Simulation summary

crystal; space group; system; functional; formation energy [eV/atom]; expt.
niobia; Amm2; -; r²SCAN; -2.79; Nb2O5 (phase not stated): formation enthalpy -1900 kJ/mol (298 K)
wurtzite-stannite copper zinc tin sulfide; -; -; r2SCAN+rVV10; -0.57; Cu2ZnSnS4 (I-4): formation enthalpy -467.6 kJ/mol, or -0.6058 eV/atom
La-Y-Mg-Zn compound La₄Y₇Mg₇Zn₂; P4mm; NM calculation; r²SCAN; -0.14; -
barium zirconium titanium oxide (Ba₂ZrTiO₆); P4/mmm; -; r2SCANh; -3.51; -